Simulation summary

Experiment gives YAlSi (Cmcm) a volume of 19.57 Å³/atom (diffraction).
Task: estimate the r2SCAN+rVV10 result for YAlSi (P-6m2).
Answer: volume per atom 19.9 Å³ per atom

When BrCu (F-43m) is measured, the volume is 23.09 Å³/atom (diffraction).
Task: estimate the DFT (PBEsol) result for γ-BrCu (F-43m).
Answer: volume per atom 21.8 Å³ per atom